Simulation summary

r²SCAN run on MnIrF6 [R-3] finished: ρ = 6.01 g/cm³, formation energy with respect to competing phases = 11 meV/atom, cohesive energy per atom = 4.13 eV per atom, total density of states (TDOS) at E_F = 0.50 per eV per atom
r²SCAN run on SrHfP2 [R-3m] finished: ρ = 6.00 g/cm³, formation energy with respect to competing phases = -55 meV/atom, total density of states (TDOS) at E_F = 0.09 per eV per atom
GGA-PBEsol run on KYTe2 [R-3m] finished: softest optical mode frequency at q = 0 (negative if unstable) = 92.44 cm^-1, mean phonon thermal conductivity κ_ph at a temperature of 300 K = 2.866 W m⁻¹ K⁻¹, lattice thermal conductivity perpendicular to the c axis at 300 K = 3.307 W m⁻¹ K⁻¹, c-axis lattice thermal conductivity at 300 K = 1.986 W m⁻¹ K⁻¹, mean κ_lat of the monoisotopic crystal at T = 300 K = 2.913 W m⁻¹ K⁻¹
r²SCAN+U run on KNiFeF6 [P4mm] finished: ρ = 3.57 g/cm³, formation energy with respect to competing phases = 48 meV/atom
mBJ run on CaPbZr2O6 [Pmm2] finished: m_h* (harmonic average over directions) = 2.748 m_0
HSE run on MgSi2O3(SO4)2 [C2] finished: calculated lowest direct bandgap = 6.83 eV, ρ = 2.29 g/cm³, formation energy with respect to competing phases = 11 meV/atom
Boltzmann equation in r²SCAN run on In2O3 [Pbcn] finished: off-diagonal share of the lattice thermal conductivity at 300 K from r2SCAN Boltzmann transport = 4 %, orientationally averaged κ_lat at 300 K from r2SCAN = 11.79 W m⁻¹ K⁻¹, κ_ph anisotropy ratio (max/min, 300 K, r2SCAN-BTE) = 1.03, smallest principal value of the lattice thermal conductivity tensor at 300 K from the Boltzmann transport equation with r²SCAN = 11.65 W m⁻¹ K⁻¹ [measured: In2O3 (Ia-3): thermal conductivity = 10 W/(m K) (300 K)]
r²SCAN+rVV10 run on AgBO2 [I-42d] finished: ρ = 6.84 g/cm³, formation energy with respect to competing phases = 109 meV/atom, cohesive energy per atom = 5.39 eV per atom
r²SCAN run on BeS [Pm-3n] finished: ρ = 1.89 g/cm³, formation energy with respect to competing phases = 194 meV/atom, cohesive energy per atom = 4.40 eV per atom [measured: BeS (ZnS type, F-43m): density = 2.36 g/cm³; BeS (zincblende, F-43m): cohesive energy = 200.8 kcal/mol]
LDA run on ordered Ge0.5Si0.5C [P-6m2], under uniaxial strain of -3% in the [1-100] direction finished: average electron effective mass = 0.42 m_0
r²SCAN run on RbIr2P2 [I4/mmm] finished: lowest principal value of ρ_e-ph at 300 K from the r2SCAN functional = 15.64 micro-ohm cm, r2SCAN electrical resistivity anisotropy ratio (max/min) = 10.71, r2SCAN electron-phonon resistivity at 77 K in the Ziman approximation = 3.11 micro-ohm cm, r2SCAN relative temperature coefficient of the electron-phonon resistivity, d(ln ρ)/dT, at 300 K = 0.385 % per K, Drude relaxation time at 300 K = 18.2 fs, plasma energy ħω_p (r2SCAN) = 3.47 eV
GGA-PBE run on ordered Nb0.5Ta0.5Al [I4/mmm] finished: volume = 17 Å3/atom
LDA run on 2H-AlN, under uniaxial strain of +3% in the [1-100] direction finished: average electron effective mass = 0.30 m_0
DD-r²SCANH run on Li2Si2O5 [Pbcn] finished: smallest vertical gap relative to the band gap E_g, both from DD-r2SCANH = 0.14 eV
VASP (PBEsol with hybrid band edges) run on WS2–MoS2 alloy (20% MoS2) doped with Ta to 10^16.8 cm⁻³, grown at 800 °C, anion share 0.6 and a hydrogen partial pressure of 10^−4 bar, with a post-growth anneal at 675 °C (remark: hydrogen from H2 or its compound with the anion, whichever gives it the lower chemical potential; in holes, at the solubility limit) finished: common logarithm of the doping limit per cubic centimetre = 19.82
GFN1-xTB (tight binding) run on InB3N4 [P-43m] (remark: without LO-TO splitting) finished: ω_max(Γ) = 892 cm^-1
HSEsol run on TiSiC2 [P3m1], P(C) (site 4 of 6), 1 out of 18 finished: calculated maximum gap around the Fermi energy = 1.001 eV, calculated occupied-unoccupied gap = 0.000 eV
HSE run on MgSO4 [I-4] finished: volume = 18 Å3/atom [measured: MgSO4 (Pnma): volume = 11.39 Å³/atom (300 K, diffraction)]
r²SCAN run on TiWC [P3m1] finished: formation energy per atom = -0.6 eV per atom
r²SCAN+rVV10 run on RbZnSb [P4/nmm] finished: magnetic moment = 0.0 μ_B/atom
r²SCAN run on TiNbNi6 [P63/mmc] finished: magnetic moment = 0.0 μ_B/atom
r²SCAN run on Mo3C [R-3c] finished: ρ = 9.34 g/cm³, formation energy with respect to competing phases = 91 meV/atom, cohesive energy per atom = 6.13 eV per atom, total density of states (TDOS) at E_F = 0.65 per eV per atom
r²SCAN run on CsPd3PbS2 [R-3m] finished: ρ = 6.10 g/cm³, formation energy with respect to competing phases = 108 meV/atom, cohesive energy per atom = 3.68 eV per atom, total density of states (TDOS) at E_F = 0.38 per eV per atom
GW (G0W0 from PBE) run on AlSb [F-43m], under uniaxial strain of -3% in the [110] direction finished: calculated bandgap energy = 1.4 eV [measured: unstrained AlSb (zincblende, F-43m): band gap = 1.6 eV (0 K)]